First-principles data

Task: estimate the r²SCAN result for orthorhombic LuBiTeO₆ [P2₁2₁2₁, #19] (temperature: 300).
Answer: phonon thermal conductivity along the c axis at 300 K from r2SCAN Boltzmann transport calculations 2.10 W m-1 K-1

Task: estimate the r2SCAN+rVV10 result for cubic BaHg₃Sc₂Ru₂O₁₂ [Pn-3, #201].
Answer: net magnetization after relaxing the spin orientations 0.00 T and energy of the FM state above the lowest magnetic order (collinear or noncollinear) 88 meV per magnetic atom

Q: What does r²SCAN give for tetragonal ScFeRu₂C [P4/mmm, #123]?
A: The formation energy from the elements is -0.3 eV atom⁻¹.

Task: estimate the HSEsol result for ZrPdGe [Pnma].
Answer: theoretical E_gap (HOMO-LUMO) 0.000 eV

Q: What does r²SCAN give for orthorhombic BiInS₃ [Pnma, #62]?
A: The atomic volume is 25 Å^3/atom.

Task: estimate the r2SCAN+rVV10 result for tetragonal ZrTiAl₆ [P4/nmm, #129] (2:2 superlattice).
Answer: formation energy from the elements -0.5 eV atom⁻¹

Q: What does r²SCAN give for tetragonal Mg₄CuGa₅ [I4, #79]?
A: The real permittivity ε′ at 633 nm is -7.5 and the imaginary part of the relative permittivity at 633 nm is 40.

Q: What does HSE06 give for Zr on Si's site next to interstitial H in α-quartz SiO2 [P3221]?
A: The binding energy (positive = bound) for p-type limit, EF = Ev is 0.36 eV, the binding energy (positive = bound) for EF = Ev + Eg/2 is 0.36 eV, the binding energy (positive = bound) for n-type limit, EF = Ec is 0.50 eV and the binding energy (positive = bound) for neutral pair from neutral constituents is 0.32 eV.

Task: estimate the r²SCAN result for rhombohedral CaHf₂Zn₉ [R-3m, #166].
Answer: μ0M 0.087 T and electron spin polarisation at εF -10 %

Task: estimate the r2SCAN with spin–orbit coupling result for electrons in MgHgSe2 [Pmn21].
Answer: Seebeck coefficient at 900 K and a carrier concentration of 1e+18 cm⁻³ -379 μV/K, Seebeck coefficient at 900 K and a carrier concentration of 1e+19 cm⁻³ -200 μV/K and Seebeck coefficient at 900 K and a carrier concentration of 1e+20 cm⁻³ -73 μV/K

Task: estimate the r²SCAN result for LaMg5Ga3 [Cmcm].
Answer: theoretical bandgap 0.0 eV

Task: estimate the r2SCAN+rVV10 result for hole self-trapping in rhombohedral Cd₄Te₃Se [R3m, #160] (remark: no self-trapped carrier was found).
Answer: energy gain of the trapped state over the delocalized state 0.00 eV

Task: estimate the HSE06 result for interstitial H in orthorhombic calcium stannate.
Answer: E(+/0) - E_VBM 4.16 eV and E_CBM - E(+/0) 0.02 eV

Q: What does r2SCAN+rVV10 give for rhombohedral Ca₂TeS [R-3m, #166]?
A: The electron effective mass m* is 0.40 m_e.

Task: estimate the r²SCAN result for C on O's site next to Y on Zr's site in monoclinic ZrO2 [P21/c] (remark: C_O–Y_Zr(+5) may not be converged).
Answer: metastable E(5+/4+) - E_VBM 2.34 eV

Task: estimate the r²SCAN result for orthorhombic LaYSn₂ [Amm2, #38].
Answer: atomic volume 30 Å^3/atom

Q: What does r²SCAN give for PdScF6 [P-1]?
A: The ΔE_hull is 61 meV atom⁻¹, the cohesive energy is 4.48 eV atom⁻¹ and the mass per unit volume is 4.07 g cm⁻³.

Task: estimate the PBEsol result for triclinic InAlSe₂ [P-1, #2].
Answer: theoretical bandgap 0.5 eV

In the lab, AgCN (R3m) shows a refractive index of 1.685 (at 589 nm, in the basal plane).
Task: estimate the r²SCAN result for AgCN [P6mm].
Answer: average high-frequency dielectric constant 3.419, static refractive index n(0) averaged over directions 1.849 and signed birefringence (nε − nω) 0.273

Task: estimate the r2SCAN+rVV10 with HSE06 band edges result for I-43d Bi4Si3O12(100) on P4/mbm KAlF4(001).
Answer: valence-band edge of Bi₄Si₃O₁₂ above that of KAlF₄ 0.465 eV and conduction-band edge of Bi₄Si₃O₁₂ above that of KAlF₄ -4.40 eV

Q: What does r2SCAN+rVV10 give for Fr2TlYI6 [Fm-3m]?
A: The theoretical bandgap is 3.3 eV.

In experiments on CaTiSiO5 (C2/c), the volume is 11.43 Å³/atom (diffraction).
Q: What does r²SCAN give for titanite (calcium titanium silicate) [C2/c, #15]?
A: The atomic volume is 12 Å^3/atom.

Task: estimate the r²SCAN result for monoclinic Ca₂LaCo₄Ga₂ [C2/m, #12].
Answer: Ca 3d projected DOS at the Fermi level (states/eV per Ca atom) 0.23, La 5d projected DOS at the Fermi level (states/eV per La atom) 0.63, La 4f projected DOS at the Fermi level (states/eV per La atom) 0.060, Co 3d projected DOS at the Fermi level (states/eV per Co atom) 0.46, Ga 4s projected DOS at the Fermi level (states/eV per Ga atom) 0.023 and Ga 4p projected DOS at the Fermi level (states/eV per Ga atom) 0.49

Q: What does r2SCAN+D3(BJ)-ATM give for the monoclinic In₈Sn₃ (110) surface [C2/m, #12] (film thickness 13.0 Å) (remark: doubtful)?
A: The N(E) within ~0.2 eV of EF is 0.424 states/eV per atom.

Q: What does PBEsol give for hexagonal VCoB [P-62m, #189] (remark: the magnetic order is undecided)?
A: The net spin moment is 0.2 μB/atom.

Task: estimate the DD-RSH-CAM result for a Zr-for-Y substitution in triclinic Ba₂YAlSe₅ [P-1, #2] (remark: further charges may be stable).
Answer: E(+/0) - E_VBM 2.41 eV and E_CBM - E(+/0) 0.63 eV

Q: What does r2SCAN+rVV10 give for monoclinic C₁₅H₁₆Br₂Cl₂O₄V [P2/c, #13]?
A: The H–C nearest-neighbor distance is 1.08 Å, the C–O nearest-neighbor distance is 1.21 Å, the smallest carbon–carbon separation d_min is 1.40 Å, the C–Cl nearest-neighbor distance is 1.78 Å, the V–C nearest-neighbor distance is 2.29 Å and the V–Br nearest-neighbor distance is 2.54 Å.

Q: What does MACE-MPA-0 (machine-learned potential) give for orthorhombic Hf₄C₃S [Cmmm, #65]?
A: The formation energy from the elements is -1.1 eV atom⁻¹.

Task: estimate the HSE06 result for trigonal Nb₃Mo₃CN₅ [P3m1, #156].
Answer: N(E) within ~0.4 eV of EF 0.350 states/eV per atom

Task: estimate the HSE12s result for monoclinic BaAg₂SiS₂Te₂ [C2, #5].
Answer: theoretical Eg (direct) 1.605 eV and reciprocal of the direction-averaged inverse hole effective mass 0.451 m_e

Task: estimate the r2SCAN+rVV10 result for monoclinic XeF₃ (11-1) on top of cubic BaSnO₃ (100).
Answer: separation work 0.865 J/m^2, shortest distance across the interface 1.97 Å and dipole potential step across the interface 0.812 eV

Task: estimate the r²SCAN result for tetragonal MgMnCu₄In₂ [P4/mmm, #123].
Answer: reflectance dip wavelength 460 nm and reflectance at the dip minimum 54 %